At the r²SCAN+rVV10 level, gamma-(NH4)2SiF6 shows an average net Bader charge per N atom of -1.13 e, an average net Bader charge per H atom of 0.51 e, an average net Bader charge per Si atom of 3.41 e and an average net Bader charge per F atom of -0.87 e.
At the r2SCAN meta-GGA level, Mg2Cd2SeS3 [P1] shows a cell volume per atom of 23.9 Å³/atom.
At the r2SCAN meta-GGA level, Y2Ir4InSn3 [P-4m2] shows an ε″ (interband, 3 eV) of 12 and an ε″ (interband, 5 eV) of 7.8.
According to r²SCAN+rVV10, SnGe2O3 [P21/m] has a cell volume per atom of 15.3 Å³/atom.
At the r2SCAN meta-GGA level, Li2CePaSe4 [P2/m] shows a N_5d(E_F) of Ce in states/(eV·Ce atom) of 0.17, a N_4f(E_F) of Ce in states/(eV·Ce atom) of 0.29, a N_6d(E_F) of Pa in states/(eV·Pa atom) of 0.36, a N_5f(E_F) of Pa in states/(eV·Pa atom) of 1.09 and a N_4p(E_F) of Se in states/(eV·Se atom) of 0.027.
At the r2SCAN meta-GGA level, La2Pt4Ga3As [P-4m2] shows a plasma energy ħω_p of 3.99 eV, a root-mean-square Fermi velocity of 4.74 ×10⁵ m/s, a bulk resistivity × electron mean free path of 15.5 ×10⁻¹⁶ Ω m², a smallest principal plasma frequency of 1.77 eV, a largest intraband plasma frequency of 4.73 eV and a figure of merit ρλ along the optimal transport axis of 11.0 ×10⁻¹⁶ Ω m².
Experiment gives unstrained CdZnSe2 (alloy, F-43m) a band gap of 2.1 eV (experimental value quoted from Adachi's 2009 compilation). According to r²SCAN0, CdZnSe2 [P-4m2] (+2% biaxial strain in the (001) plane, other dimensions held) has a calculated energy gap of 2.64 eV.
At the r2SCAN meta-GGA level, Ba6Au5Ge [Cmmm] shows a resistivity × MFP, worst axis of 34.2 ×10⁻¹⁶ Ω m².
At the r2SCAN meta-GGA level, CrPt6Zn [P4/mmm] shows a η of the EFG at Cr of 0.00, a V_zz at the Zn nucleus of 0.37 ×10²¹ V/m² and a η of the EFG at Zn of 0.00.
According to r2SCAN meta-GGA, Ti5In2Si2 [Cmce] has a real part of the relative permittivity at 633 nm of 2.0 and an absorptive part ε_2 of the complex permittivity for 633 nm light of 19.
At the r²SCAN+rVV10 level, the Pt3Sn (111)–1L PdS2 interface shows a W_ad (unrelaxed) of 1.029 J/m², an interfacial separation d_int of 2.459 angstrom, a contact work function of 5.120 eV and a vacuum level change (sheet-covered minus bare surface) of -0.412 eV.
According to r²SCAN+rVV10, Li3Tl2I5 [C2/m] has a distance to the convex hull of 9 meV/atom, a cohesive energy per atom of 2.78 eV atom⁻¹, a theoretical density of 5.31 g/cm3 and an energy of formation including the spin-orbit interaction of -1.055 eV atom⁻¹.